## Li2MnVP2O10H2 (No. 2)
r²SCAN+U results
volume per atom: 9.7 Å³ per atom

## CaMo3(BO3)4 (C2)
r²SCAN+U results
stiffness matrix element C11: 193 GPa
stiffness matrix element C12: 171 GPa
stiffness matrix element C13: 127 GPa
stiffness matrix element C22: 324 GPa
stiffness matrix element C23: 90.7 GPa
stiffness matrix element C33: 276 GPa

## Ba3Sc(CO3)F7 (Cmcm), Mg on Sc's site, in the growth that favours it most
r²SCAN with HSE06 band edges results
E_f(q = 0, EF = E_VBM): 1.54 eV
E_f(q = -1, EF = E_VBM): 2.96 eV

## Ni3Fe (No. 12)
r²SCAN results
volume per atom: 10.9 Å³ per atom
measured: Ni3Fe (Pm-3m): volume 11.14 Å³/atom (diffraction)

## KNaTeO3·3H2O (P31c), holes
HSE06 + spin-orbit coupling results
Seebeck coefficient at 900 K and a carrier concentration of 1e+18 cm⁻³: 798 μV/K
Seebeck coefficient at 900 K and a carrier concentration of 1e+19 cm⁻³: 599 μV/K
Seebeck coefficient at 900 K and a carrier concentration of 1e+20 cm⁻³: 400 μV/K
Seebeck coefficient at 900 K and a carrier concentration of 1e+21 cm⁻³: 196 μV/K

## Fe6MnP4 (No. 187)
r²SCAN results
volume per atom: 11.4 Å³ per atom

## Ga3ScCa (No. 63)
r²SCAN results
reflectivity at 450 nm: 43 %
reflectivity at 550 nm: 47 %
reflectivity at 633 nm: 50 %
reflectivity at 650 nm: 52 %

## ε-Ti2N (P42/mnm), +1.5% uniaxial strain along [110]
GGA-PBEsol results
volume per atom: 12.1 Å³ per atom
measured: unstrained Ti2N (P42/mnm): volume 12.37 Å³/atom (diffraction)

## TaTiB3 (No. 63)
r²SCAN results
principal EFG component Vzz at the Ti site: 1.87 ×10²¹ V/m²
Ti-site field-gradient asymmetry parameter: 0.56
Ti quadrupolar coupling constant CQ (absolute value): 11.1 MHz
max. NQR freq. (Ti): 2.31 MHz
principal EFG component Vzz at the Ta site: -9.07 ×10²¹ V/m²
Ta-site field-gradient asymmetry parameter: 0.45

## a-Si20.5B8Ti6.2O65.3
r²SCAN+rVV10 results
remark: a learned potential made the glass
density: 2.27 g/cm3

## NdCo2Si2 (I4/mmm), (105) surface, no spin
r²SCAN results
surface formation energy: 1.82 J/m^2

## Y2Fe7B3 (P6/mmm)
r²SCAN results
Y 4d orbital occupancy per atom: 2.2
centre of gravity of the occupied Y 4d states with respect to the Fermi energy: -2.55 eV
Fe 3d orbital occupancy per atom: 6.7
centre of gravity of the occupied Fe 3d states with respect to the Fermi energy: -2.63 eV
B 2p orbital occupancy per atom: 2.8
centre of gravity of the occupied B 2p states with respect to the Fermi energy: -3.62 eV

## UAuNaSe3 (No. 63)
r²SCAN+rVV10 results
highest spin moment in any atom-centred sphere: 2.05 Bohr magnetons

## Ba2La2MgTi3O12 (R-3m)
HSE results
calculated lowest direct bandgap: 3.93 eV

## RbPbVCl6 (P312)
r²SCAN+U+rVV10 results
effective density of states for holes at T = 300 K: 1.5e+20 cm^-3
energy offset ΔE to the next same-spin valence band: 0.26 eV
energy spacing ΔE between the α- and β-spin valence-band tops: 0.73 eV

## Ag6CdGa (P4/mmm)
WC results
volume per atom: 16.9 Å³ per atom

## VBeLa3S7 (No. 173)
r²SCAN + spin-orbit coupling results
μ₀M_spin: 0.09 T

## C10H15N5O2 (P-1)
r²SCAN+rVV10 results
ΔE(VB1–VB2): 0.23 eV

## ScMnFe (Cmcm), double counting: fixed, kelvin: 600
PBEsol+DMFT at 600 K with a fixed double counting results
spectral weight on magnetic ions normalised to the total at the poorer edge of the DMFT energy gap, assigned 0 if there is no gap or a broad band sets it: 0.00 %

## Cu2BaP4 (No. 70), (133) surface, outermost layer CuP2, subsurface P
r²SCAN results
surface formation energy: 0.64 J/m^2

## Al4SiO8 (No. 12)
r²SCAN shifted to the HSE06 gap results
static refractive index n(0): 1.67
optical dielectric constant: 2.78
refractive index n (λ = 589 nm): 1.68
double refraction at long wavelengths: 0.034
birefringence at 589 nm: 0.034
Vd: 85
measured: Al4SiO8 (2:1 mullite, Pbam): refractive index 1.66 (approximate average index)

## SnMgCaAs2 (No. 36)
r²SCAN+rVV10 results
b-axis hole effective mass: 0.42 mₑ
hole effective mass along [100]: 0.78 mₑ
effective mass of holes in the c direction: 1.1 mₑ

## tetragonal GeO2(101)/monoclinic ZnSiO3(100)
r²SCAN+rVV10 results
smallest cross-interface atomic separation: 2.00 Å

## AgBTeS (No. 9)
HSE results
calculated band gap: 1.80 eV